Calculated properties

compound & symmetry & case & theory & remark & result & lab value \\
\hline
PoCl4 & I41/amd & - & HSE & - & E_g^HSE06 2.24 eV & - \\
trigonal AgCuRu & P3m1 & - & r²SCAN & - & θ_D from elastic constants 317.4 K & - \\
Ta2WMoC3 & P3m1 & - & GGA-PBE & - & density ρ 13.62 g/cm³; energy relative to competing phases 79 meV per atom; atomization energy per atom 8.11 eV per atom; total density of states (TDOS) at E_F 0.51 per eV per atom & - \\
cubic aluminum phosphide & - & (001) biaxial strain, ε = +1.2% & HSE06@PBE & - & calculated band gap 2.17 eV & unstrained AlP (F-43m): band gap 2.4 eV (300 K) \\
monoclinic Ba3GaO3(BO3) & P21 & ISPIN = 1 & r²SCAN+U & - & density ρ 5.38 g/cm³ & - \\
YThFe4Ge4 & P4/mmm & - & r²SCAN & - & average volume per atom 17.3 Å³/atom & - \\
ScGaAl2O6 & R3 & +2.4% biaxial strain in the (10-10) plane & DFT-LDA & - & strain energy 12.38 meV per atom; mean in-plane stress (negative in compression) 8.938 GPa & - \\
monoclinic Li3Ni4O8 & C2/m & - & r²SCAN+U & the magnetic order is undecided & energy by which FM order is favored over the best competing order -6 meV per magnetic atom & - \\
cubic LiCa2MnH6 & Fm-3m & - & GGA-PBE & - & enthalpy of formation -0.47 eV per atom & - \\
rock salt yttrium monosulfide & - & (001) biaxial strain, ε = -1.6% & rev-vdW-DF2 & - & density of electronic states g(E) within roughly 0.2 eV on either side of the Fermi level 0.427 states/eV per atom; average v_F 9.071 10⁵ m/s; strain energy 9.569 meV per atom; mean in-plane stress (negative in compression) -4.807 GPa & - \\
WMnSi & Cmcm & double counting: fixed, kelvin: 600 & PBEsol+DMFT at 600 K with a fixed double counting & - & DMFT magnetic-ion character of the band-edge states (lesser of the two edge values, 0 if there is no gap or a broad band defines it) 0.0 %; mean persistent Mn moment (DMFT) 0.9 μ_B & - \\
hexagonal close-packed osmium & - & -2% [11-20] uniaxial strain & PET-OMat-S (machine-learned potential) & - & lowest zone-centre optic mode frequency (negative when imaginary) 158.3 cm^-1 & - \\
ZnSe (zinc selenide) & - & under 1 GPa & Stillinger-Weber (force field) & - & average volume per atom 22.4 Å³/atom & ZnSe (F-43m) at ambient pressure: volume 22.76 Å³/atom (diffraction) \\
zinc blende gallium nitride & F-43m & - & PET-OMAD-S (machine-learned potential) & - & Poisson's ratio ν_H in the Hill approximation 0.265; aggregate compressional wave velocity V_P 7.156 km/s; transverse acoustic velocity v_T in polycrystalline form 4.046 km/s; θ_D from elastic constants 595.6 K & GaN (P63mc): Poisson's ratio 0.18 (single crystal, 298 K), longitudinal speed of sound 7.799 km/s (single crystal, average of measured single-crystal elastic constants), transverse speed of sound 4.444 km/s (single crystal, average of measured single-crystal elastic constants), Debye temperature 600 K (298 K) \\
tetragonal Li5Cu3S4 & P-42m & - & r²SCANh & - & calculated band gap 2.76 eV & - \\
InN (indium nitride) & - & (10-10) facet, 9.2 Å thin film & r²SCAN & - & mean nearest-neighbour distance 2.096 Å; extent of the slab's atomic coordinates along the surface normal 7.162 Å; min. internuclear distance 2.042 Å & - \\
monoclinic WOBr2 & C2/m & - & r²SCAN+rVV10 & - & magnetic moment 0.00 μB/atom & - \\
KNaH2S2 & Pm & -0.5% biaxial strain in the (001) plane & GGA-PBE & - & static dielectric constant 13.2 & - \\
cubic CsRbTl2I6 & Fm-3m & - & r²SCAN+rVV10 & - & magnetic moment 0.00 μB/atom & - \\
ilmenite magnesium titanate & - & - & r²SCAN+rVV10 & - & bulk modulus 183 GPa & bulk modulus 161 GPa (single crystal, high-pressure single-crystal X-ray diffraction) \\
TiMoCo6 & P-6m2 & - & SevenNet-l3i5 (machine-learned potential) & - & bulk modulus 212 GPa & - \\
tetragonal Ti2HfC3 & I4/mmm & - & DFT-LDA & - & lowest zone-centre optic mode frequency (negative when imaginary) 183.0 cm^-1 & - \\
H3C–Si–O–Si(NH)–NH2 dimers & - & - & r²SCAN ΔSCF with a full core hole & - & 2p core-level shift (CLS) of the left silicon atom 1.28 eV; Si 2p chemical shift for the right-hand atom 1.70 eV & - \\
3R-molybdenum disulfide & R3m & two-dimensional crystal, layer count 2 & DFT-LDA & - & cleavage energy 0.21 J/m² & - \\